Computed values

Ta2Hf2Se7Te (Pm, No. 6), neutral tantalum vacancy (site 2 of 2), 24-atom cell by r²SCAN+D3(BJ) => density of states within about 0.4 eV of the Fermi level 0.299 states/eV per atom
ScLa (P4/mmm, No. 123) by r2SCAN meta-GGA => colour CIELAB (L*) 81, colour CIELAB (a*) 3, colour CIELAB (b*) 3, colour CIELAB (C*) 4
Hf2C (R-3m, No. 166) by r2SCAN meta-GGA => energy of formation -0.7 eV/atom
SnRhCoSc (F-43m, No. 216) by r2SCAN meta-GGA => elastic constant (C11) 220 GPa, elastic constant (C12) 112 GPa, elastic constant (C44) 91.1 GPa
AlGa2Te3 (C2/m, No. 12) by r²SCAN+rVV10 => bulk over shear modulus 1.67, longitudinal sound speed 2.88 km/s, transverse sound speed 1.66 km/s, mean sound speed 1.85 km/s, Debye temperature 175 K, minimum lattice thermal conductivity 0.35 W/(m K)
AlPSe2S2 (P222, No. 16) by r²SCAN+rVV10 and r²SCAN => strongest Raman line 241 cm-1, strongest Raman line percent of area 30, strongest Raman line efficiency 820 ×10⁻⁹ per cm per sr, total Raman efficiency 2700 ×10⁻⁹ per cm per sr, mean electronic permittivity 4.28
BiCs5O4F2 (Amm2, No. 38) by r²SCAN+rVV10 => field gradient Vzz (Bi) -2.77 ×10²¹ V/m², field gradient's asymmetry (Bi) 0.51, quadrupole coupling size (Bi) 28.3 MHz, highest NQR line (Bi) 4.61 MHz, field gradient Vzz (F) 0.94 ×10²¹ V/m², field gradient's asymmetry (F) 0.44
Rh2V (Immm, No. 71) by r2SCAN meta-GGA => volume 14 Å³/atom
GaLuO3 (P63/mmc, No. 194) by r2SCAN meta-GGA => highest polar longitudinal frequency 701 cm-1
InAu7Ge2 (I4/mmm, No. 139) by r2SCAN meta-GGA => resistivity times mean free path along worst axis 11.4 ×10⁻¹⁶ Ω m²
Hf3Se2 (I4/mmm, No. 139) by r²SCAN+rVV10 => field gradient Vzz (Se) 6.02 ×10²¹ V/m², field gradient's asymmetry (Se) 0.00
C6H13Cl2NO (P-1, No. 2) by r²SCAN+rVV10 => volume 9 Å³/atom; vs observed: volume 9.72 Å³/atom (200 K, diffraction)